## half-Heusler HfPdSn (space group F-43m)
PET-MAD-S 1.6+D3(BJ) (machine-learned potential) results
volume: 20.7 A^3/atom
observed: volume 20.83 Å³/atom (diffraction)

## wurtzite aluminum nitride, at 5 GPa
GW (G0W0 from PBE) results
theoretical direct band gap: 5.878 eV
observed: AlN (adamantine, P63mc) at ambient pressure: band gap 6.2 eV (300 K)

## SnAs2S (space group P21/m, monoclinic)
r2SCAN+rVV10 results
vertical energy spacing from the valence band edge to the next band below: 0.56 eV
minimum energy separation to the next conduction band for states near the CBM: 0.04 eV
minimum splitting between the top two valence bands near the VBM: 0.43 eV
lightest in-plane electron effective mass: 0.11 m_e
in-plane electron mass anisotropy m*_max/m*_min: 1.2

## fcc rhodium metal
LDA results
C44: 221.0 GPa
polycrystalline Poisson's ratio ν (Hill average): 0.260
polycrystalline longitudinal elastic wave velocity vl: 6.607 km s⁻¹
transverse elastic wave velocity in the polycrystal: 3.763 km s⁻¹
Debye temperature from elastic constants: 526.6 K
observed: C44 184.1 GPa (single crystal, 300 K), Poisson's ratio 0.26 (fcc, 293 K), longitudinal speed of sound 6 km/s (polycrystal), transverse speed of sound 3.64 km/s (polycrystal), Debye temperature 480 K (compiled low-temperature limit)

## Ag44O15 (space group P2/m, monoclinic)
r2SCAN results
bandwidth of hyperbolic dispersion: 0.00 eV
CIE 1976 a,b chroma: 3
CIELAB L*: 69
a*: 1
CIE b*: -3
lowest plasma energy Ep over electric-field directions: 0.84 eV

## TaWMoIr (space group F-43m)
PBEsol results
volumetric mass density: 17.36 g/cc
nearest-neighbor distance averaged over all atoms: 2.727 Å
lattice constant a: 6.299 Å
mean distance between the iridium site and the 8 closest atoms: 2.727 Å

## UTeO6 (space group R-3, rhombohedral)
r2SCAN results
B0: 42 GPa

## Cu2B3N3I2 (space group P321)
the study of doping limits (r2SCAN+rVV10, against HSE06's band edges) results
p-type pinning level E_pin − E_VBM: 0.20 eV

## ThPo2 (space group Pnma)
r2SCAN results
heat of formation: -1.05 eV/atom

## ZnInGaSe4 (space group I-4, tetragonal)
PBEsol results
remark: doubtful
orientationally averaged electronic relative permittivity εr,∞: 8.298
static refractive index n(0) averaged over directions: 2.881

## LaPd2As2(100) (space group I4/mmm, tetragonal), 6.5 Å film
r2SCAN results
electronic density of states near the Fermi level (within about 0.2 eV): 0.442 states/eV per atom

## rocksalt barium selenide (space group Fm-3m, cubic), -2% uniaxial strain along [111]
PET-OMat-S (machine-learned potential) results
energy difference ΔE with respect to the unstrained lattice: 1.855 meV/atom
stress along the uniaxial loading direction (positive for tension): -0.770 GPa

## copper iodide (CuI) (space group P3m1, trigonal), sheet, 1 layer
LDA results
energy of cleavage: 0.15 J m-2

## K2CuSb (space group Cmcm, orthorhombic)
the learned potential PET-MAD, at its own relaxed structure and not DFT's results
MLIP-relaxed volume: 32.66 A^3/atom
MLFF-predicted E_form after MLFF relaxation: -0.425 eV/atom
machine-learned force field energy above the hull of competing phases at MLFF-optimised geometries: 15 meV/atom

## ordered GaP0.5Sb0.5 (space group P3m1, trigonal), on the lattice of Ga2AsSb
HSE06 results
theoretical electronic band gap: 0.00 eV

## ordered Sc0.5In0.5N (space group P4/mmm, tetragonal)
PBEsol results
remark: doubtful
static εr: 64.2

## LaRe4Si2 (space group Cmmm, orthorhombic)
r2SCAN results
heat of formation: -0.47 eV/atom

## La8(CN2)11I2 (space group Imm2, orthorhombic)
r2SCAN+rVV10 results
heat of formation: -1.00 eV/atom

## Cd2Hg3ZnTe6 (space group P3m1, trigonal), P3m1 order with 40% unlike pairs
r2SCAN results
lattice constant a: 4.594 Å
unit cell dimension c: 22.52 Å
volumetric mass density: 6.686 g/cc
nearest-neighbor distance averaged over all atoms: 2.794 Å

## MgCd2PI3 (space group Pm, monoclinic)
HSE06 results
theoretical minimum direct energy gap: 2.44 eV

## AlB2-type niobium diboride
PBEsol results
volume: 9.1 A^3/atom

## K2MgTiS4 (space group P2, monoclinic)
r2SCAN results
volumetric mass density: 2.64 g/cc
energy above the lowest-energy combination of other phases: 74 meV/atom
cohesion energy: 4.03 eV/atom

## CuAlO2, doped with 10^17.5 cm⁻³ Mg, grown at 1100 °C with anion share 0.8 and copper share 1
HSE06 defect energies with PBEsol corrections results
log₁₀(compensating charge density/cm⁻³): 12.83
supersaturation in energy terms: -0.833 eV

## CaY2Zn4Ge2 (space group P-3m1, trigonal)
r2SCAN results
volume: 20.7 A^3/atom

## K2Sr2ThO5 (space group C2/m)
HSE06 results
theoretical minimum direct energy gap: 5.17 eV

## AlO(OH) (space group I212121)
PBE results
volumetric mass density: 1.78 g/cc
energy above the lowest-energy combination of other phases: 138 meV/atom
cohesion energy: 5.13 eV/atom
observed: AlO(OH) (diaspore, Pnma): density 3.378 g/cm³ (298 K, X-ray density)

## zinc-blende GaN (space group F-43m)
HSE06@PBE results
theoretical electronic band gap: 3.02 eV
observed: band gap 3.3 eV (cubic)

## K2ThSb2 (space group P-3m1, trigonal)
HSE06 results
theoretical electronic band gap: 1.25 eV

## CoAl2(001) (space group I4/mmm, tetragonal), 4.1 Å film
r2SCAN results
electronic density of states near the Fermi level (within about 0.2 eV): 1.235 states/eV per atom

## diaspore-type gallium oxyhydroxide
r2SCAN results
volumetric mass density: 5.20 g/cc
energy above the lowest-energy combination of other phases: -13 meV/atom
cohesion energy: 4.44 eV/atom
observed: density 5.23 g/cm³ (orthorhombic, 298 K)

## SmBiV2O8 (space group I-4m2, tetragonal)
r2SCAN, of the electrons alone, at long wavelengths results
optical index n: 2.152
birefringence Δn: 0.264

## β-strontium cyanamide (space group R-3m, rhombohedral)
LDA results
harmonic mean of the directional hole effective masses: 0.830 m_e